Computed values

Compound; Space group; System; Method; Remark; Result; experiment
HgCd₇Te₈; F4̄3m; -; r2SCAN+rVV10; -; electron effective mass 0.09 m0; -
DyTeI; Pmmn; -; r2SCAN+rVV10 shifted to the HSE06 gap; 4f levels left out; "calculated optical absorption onset relative to E_g 0.79 eV; direct absorption edge (α = 10 μm⁻¹) 2.97 eV; direct contribution to the absorption coefficient at 589 nm 0.00 per μm; η_max of an ideal 0.5 μm thick solar cell (direct transitions only) 5.8 %"; -
C₈H₇Br₃N₂O₃; P1̄; -; r2SCAN+rVV10; -; "E_above_hull 272 meV atom⁻¹; energy of cohesion 4.65 eV per atom; ρ 2.35 g/cm^3"; -
Hf₂Sn; -; film, in (001) orientation,, about 14 Å thick, with zirconium in place of the outermost hafnium; DFT-r2SCAN; -; density of electronic states g(E) within roughly 0.2 eV on either side of the Fermi level 1.321 states/eV per atom; -
Ra₄LuMn₃O₁₂; R3̄m; -; r2SCAN+U; -; density of states at the Fermi energy 0.50 per eV per atom; -
ScHfIrPd; F-43m; -; DFT-r2SCAN; -; "Sc 3d partial density of states at the Fermi level per eV per Sc atom 0.56; Hf 5d partial density of states at the Fermi level per eV per Hf atom 0.70; Ir 5d partial density of states at the Fermi level per eV per Ir atom 0.25; Pd 4d partial density of states at the Fermi level per eV per Pd atom 0.27"; -
Y2GeO5; C2/c; -; DFT-r2SCAN; -; calculated band-gap energy 4.8 eV; -
SrBe3O4; P-62c; (20-23) surface; DFT-r2SCAN; -; surface formation energy 1.3 J/m^2; -
cubic Al(100) covered by orthorhombic FeB(001), fit 2; -; -; r2SCAN+rVV10; -; "interfacial work of separation 3.43 J/m^2; shortest interfacial contact distance 2.18 angstrom; ΔΦ (film relative to the substrate) 0.441 eV"; -
SrYCuSe₂S; Cmcm; -; HSE06 + SOC; -; "ratio of a-axis electrical conductivity to relaxation time at 900 K without doping 5.2e-05 ×10¹⁸ per Ω m s; undoped conductivity σ along lattice vector b divided by scattering time τ at 900 K 3e-05 ×10¹⁸ per Ω m s; undoped electrical conductivity over relaxation time along the c axis at 900 K 2.1e-05 ×10¹⁸ per Ω m s"; -
PtSnSi; R3̄m; -; PBEsol + SOC; -; energy of the highest-frequency phonon mode 46 meV; -
CrCu₂; I4/mmm; -; DFT-PBEsol; -; volume 12 A^3/atom; -
La6Ir3Se; P21/m; -; DFT-r2SCAN; -; formation enthalpy -1.0 eV per atom; -
LiInS2; Pna21; on the r2SCAN structure; DFT-HSE06; -; calculated E_g^dir 3.32 eV; band gap = 3.56 eV (295 K, optical transmittance)
Ni2Rh2Ir; C2/m; -; DFT (LDA); -; "ρ 14.10 g/cm^3; energy relative to competing phases 24 meV atom⁻¹; N(E_F) 1.26 per eV per atom"; -
Ca₄Ni₃(CN)₂C; C2/m; -; DFT-r2SCAN; -; formation enthalpy -0.5 eV per atom; -
FeCoPdPt; I-4m2; -; DFT-r2SCAN; -; "elastic shear modulus 78.9 GPa; elastic modulus 209 GPa; negative ratio of transverse to axial strain 0.33; ρ 12.8 g/cm^3; bulk modulus (K) 200 GPa; elastic anisotropy index Aᵁ 2.2"; -
NaYAt₄; P2/m; -; r2SCAN+rVV10; -; "electron effective mass m_e* along the b direction 0.30 m0; effective electron mass at 13° to the a direction 26 m0; effective mass of electrons at an angle of 13° to the normal of the ab plane 41 m0"; -
KSbS₂; P3̄m1; -; HISS; -; lowest ω_opt(Γ) (< 0 if imaginary) -85.25 cm-1; -
platinum; Fm3̄m; -; vdW-DF-cx; -; m_spin(Pt) 0.00 μB; -
C₁₂H₈CuN₁₀; P2₁/c; -; r2SCAN+rVV10; -; "principal component of the electric field gradient at the copper site -15.1 ×10²¹ V/m²; quadrupole asymmetry parameter for copper 0.26; magnitude of C_Q(Cu) 80.3 MHz; highest Cu NQR frequency 40.6 MHz"; -
BaSrSi; F4̄3m; -; DFT-PBEsol; -; lowest ω_opt(Γ) (< 0 if imaginary) 97.24 cm-1; -
Cu₂GeO₃; Cc; -; r2SCAN shifted to the HSE06 gap; -; "refractive index extrapolated to infinite wavelength 2.19; ε_∞ 4.80; refractive index at a wavelength of 589 nm 2.33; long-wavelength Δn 0.097; refractive-index anisotropy at 589 nm 0.189; direct absorption edge (α = 1 μm⁻¹) 1.71 eV"; -
Sn7GeO16; Immm; neutral Ge vacancy, Ge-rich; DFT-r2SCAN; -; E_form 11.7 eV; -
příbramite (copper antimony diselenide); Pnma; -; r2SCAN+rVV10 shifted to the HSE06 gap; -; "refractive index extrapolated to infinite wavelength 3.76; ε_∞ 14.2; refractive index at a wavelength of 589 nm 5.22; long-wavelength Δn 0.324; refractive-index anisotropy at 589 nm 0.850; direct absorption edge (α = 1 μm⁻¹) 1.33 eV"; -
BiRhCl₆; C2; -; r2SCAN+rVV10; -; "E_above_hull 40 meV atom⁻¹; energy of cohesion 3.07 eV per atom; ρ 4.13 g/cm^3; E_form (SOC) -0.993 eV per atom"; -
CaYAuIn; P4mm; -; DFT-r2SCAN; -; "absorption cross section per unit volume of a small sphere in water from 400 to 700 nm 21 μm²/μm³; absorption cross section per unit volume of a small sphere in water from 700 to 1350 nm 7.3 μm²/μm³"; -
SiAsSe3; R-3; -; r2SCAN + SOC; -; "spin-splitting energy ΔE (VB) 0.00 meV; α (VB spin splitting) 0.00 eV Å; conduction band spin-splitting energy 0.00 meV; conduction band spin splitting parameter α_c 0.00 eV Å"; -
BaCu₂Sn₂; P4/nmm; -; DFT-r2SCAN; -; "occupation n_5p per Ba atom 6.0; centre of gravity of the occupied Ba 5p states with respect to the Fermi energy -13.36 eV; occupation n_3d per Cu atom 9.8; centre of gravity of the occupied Cu 3d states with respect to the Fermi energy -3.00 eV; occupation n_5s per Sn atom 1.6; centre of gravity of the occupied Sn 5s states with respect to the Fermi energy -7.19 eV"; -
Fe₅Rh; P4/mmm; -; DFT-r2SCAN; -; m(Rh) 0.96 μB; -
Tc₃Se₄I; P2₁/c; point defect Vac_I; r2SCAN+rVV10 with HSE06 band edges; -; "trap level E_t − E_v (0/+) 0.70 eV; trap depth E_c − E_t (0/+) 0.75 eV; trap level E_t − E_v (-/0) 1.08 eV; trap depth E_c − E_t (-/0) 0.36 eV"; -
Sr4Hf1.429Ti1.571O10; I4/mmm; random alloy; DFT-HSE06; -; calculated band-gap energy 4.0 eV; -